Computed values

PBEsol run on Co4FePtNi12 (P-1), +1% uniaxial strain along [100] finished: lattice parameter along the a axis = 4.343 angstrom, lattice parameter b = 6.541 angstrom, c lattice constant = 7.398 angstrom, density = 10.18 g/cm³, mean nearest-neighbour (NN) spacing = 2.427 angstrom, shortest bond length from Ni to its first coordination sphere = 2.409 angstrom
RPBE run on orthorhombic platinum monosilicide finished: lattice parameter along the a axis = 5.684 angstrom, lattice parameter b = 3.650 angstrom, c lattice constant = 6.021 angstrom; vs measured: a = 5.595, b = 3.603, c = 5.932 Å (diffraction, on the paper's own axes)
RPBE run on 2H-tungsten(IV) selenide (remark: it relaxed far from the starting structure) finished: lattice parameter along the a axis = 3.348 angstrom, c lattice constant = 17.527 angstrom; vs measured: a = 3.3 Å
r²SCAN run on Y2Pt3AuAl4 (P-4m2), Ni substituting for Pt (NiPt) (4-fold site), 1 in 12 finished: lattice parameter along the a axis = 4.214 angstrom, c lattice constant = 10.42 angstrom, mean distance between the dopant and its 4 nearest neighbours = 2.469 angstrom, change in cell volume per atom = -0.613 %
PBEsol run on NdCoAsO (P4/nmm) finished: lattice parameter along the a axis = 3.889 angstrom, c lattice constant = 8.162 angstrom, density = 7.913 g/cm³, mean nearest-neighbour (NN) spacing = 2.287 angstrom, minimum nearest-neighbour distance = 2.275 angstrom; vs measured: a = 3.982, c = 8.317 Å
HSE06 run on CsKCu2C4 (P4/mmm), +0.5% biaxial strain in the (001) plane finished: lattice parameter along the a axis = 4.661 angstrom, c lattice constant = 19.82 angstrom, density = 2.677 g/cm³, mean nearest-neighbour (NN) spacing = 1.923 angstrom, shortest bond length from Cs to its first coordination sphere = 3.353 angstrom, first-shell Cs bond distance (max.) = 3.355 angstrom
r²SCAN run on CdPbSeTe (P4/nmm), at 2 GPa finished: lattice parameter along the a axis = 4.400 angstrom, c lattice constant = 11.75 angstrom, density = 7.682 g/cm³, mean nearest-neighbour (NN) spacing = 2.769 angstrom, shortest bond length from Se to its first coordination sphere = 2.643 angstrom, first-shell Se bond distance (max.) = 3.111 angstrom
r²SCAN run on Ga2AlN2P (Imm2) finished: lattice parameter along the a axis = 3.396 angstrom, lattice parameter b = 10.14 angstrom, c lattice constant = 4.792 angstrom, density = 4.539 g/cm³, mean nearest-neighbour (NN) spacing = 1.989 angstrom, shortest bond length from Ga to its first coordination sphere = 1.970 angstrom
r²SCAN run on Au2CoSn (F-43m) finished: lattice parameter along the a axis = 6.556 angstrom, density = 13.47 g/cm³, mean nearest-neighbour (NN) spacing = 2.839 angstrom
r²SCAN run on SrAg5 (F-43m) finished: lattice parameter along the a axis = 7.941 angstrom, density = 8.317 g/cm³, mean nearest-neighbour (NN) spacing = 2.958 angstrom, mean interatomic distance between silver and its 6 nearest neighbouring atoms = 2.904 angstrom; vs measured: SrAg5 (hexagonal, P6/mmm): density 8.16 g/cm³
r²SCAN run on CuGePSe (R3m), Bi substituting for Se (BiSe), 1 in 13 finished: lattice parameter along the a axis = 3.855 angstrom, c lattice constant = 19.22 angstrom, mean distance between the dopant and its 4 nearest neighbours = 2.597 angstrom, change in cell volume per atom = 1.312 %
r²SCAN run on Sc3TiPd4 (I4/mmm), -1% biaxial strain in the (001) plane finished: lattice parameter along the a axis = 4.582 angstrom, c lattice constant = 13.19 angstrom, density = 7.297 g/cm³, mean nearest-neighbour (NN) spacing = 2.794 angstrom, shortest bond length from Pd to its first coordination sphere = 2.773 angstrom, first-shell Pd bond distance (max.) = 3.470 angstrom
r²SCAN run on BeZnTe2 (P3m1) finished: lattice parameter along the a axis = 4.149 angstrom, c lattice constant = 6.869 angstrom, density = 5.345 g/cm³, mean nearest-neighbour (NN) spacing = 2.507 angstrom, shortest bond length from Te to its first coordination sphere = 2.457 angstrom, first-shell Te bond distance (max.) = 2.632 angstrom
HSE06 run on Cs2RbTlCl4 (I4/mmm), -2% uniaxial strain along [001] finished: lattice parameter along the a axis = 6.854 angstrom, c lattice constant = 13.38 angstrom, density = 3.684 g/cm³, mean nearest-neighbour (NN) spacing = 3.328 angstrom, shortest bond length from Tl to its first coordination sphere = 3.275 angstrom, first-shell Tl bond distance (max.) = 3.427 angstrom
r²SCAN run on Mg2Cd2STe3 (C2) finished: lattice parameter along the a axis = 12.65 angstrom, lattice parameter b = 12.64 angstrom, c lattice constant = 14.12 angstrom
LAK run on CuSO4 (copper sulphate) (Pnma) finished: lattice parameter along the a axis = 8.452 angstrom, lattice parameter b = 6.701 angstrom, c lattice constant = 4.865 angstrom; vs measured: a = 8.396, b = 6.676, c = 4.827 Å (100 K, diffraction, on the paper's own axes)
PBE+D3 run on MnP-type IrSi (Pnma) finished: lattice parameter along the a axis = 5.540 angstrom, lattice parameter b = 3.207 angstrom, c lattice constant = 6.283 angstrom; vs measured: a = 5.546 Å (powder, on the paper's own axes)
HSE06 run on TaVO5 (Pnma), Ge substituting for O (Ge(O)) (site 3 of 4), 1 in 20 finished: lattice parameter along the a axis = 12.12 angstrom, lattice parameter b = 5.589 angstrom, c lattice constant = 6.843 angstrom, mean dopant–nearest-neighbour distance = 1.934 angstrom, change in cell volume per atom = 1.000 %
r2SCAN+D3(BJ) run on SbSI (C2/m), As substituting for S, 1 in 12 finished: lattice parameter along the a axis = 12.82 angstrom, lattice parameter b = 4.053 angstrom, c lattice constant = 8.947 angstrom, mean distance between the dopant and its 3 nearest neighbours = 2.708 angstrom, change in cell volume per atom = 0.425 %
HSEsol run on HoPt3 (Pm-3m) finished: lattice parameter along the a axis = 4.031 angstrom; vs measured: a = 4.058 Å (ordered Cu3Au type)
r²SCAN run on NaBC (P63/mmc) finished: lattice parameter along the a axis = 2.807 angstrom, c lattice constant = 8.313 angstrom, density = 2.682 g/cm³, mean nearest-neighbour (NN) spacing = 1.959 angstrom, shortest bond length from C to its first coordination sphere = 1.621 angstrom, first-shell C bond distance (max.) = 1.621 angstrom
r²SCAN run on PbGe2SeTe2 (I4/mmm) finished: lattice parameter along the a axis = 4.277 angstrom, c lattice constant = 18.20 angstrom, density = 6.848 g/cm³, mean nearest-neighbour (NN) spacing = 2.948 angstrom
PBEsol run on MgPdGa, (10-10) thin film, about 8 Å thick (on the ordered crystal's own axes) finished: lattice parameter along the a axis = 3.063 angstrom, lattice parameter b = 7.367 angstrom, mean nearest-neighbour (NN) spacing = 2.602 angstrom, thickness d from the bottommost to the topmost atom = 6.507 angstrom
HSEsol run on Cs2Hg3S4 (Ibam) finished: lattice parameter along the a axis = 6.287 angstrom, lattice parameter b = 11.518 angstrom, c lattice constant = 14.324 angstrom; vs measured: a = 6.278, b = 11.601, c = 14.431 Å (293 K, diffraction, on the paper's own axes)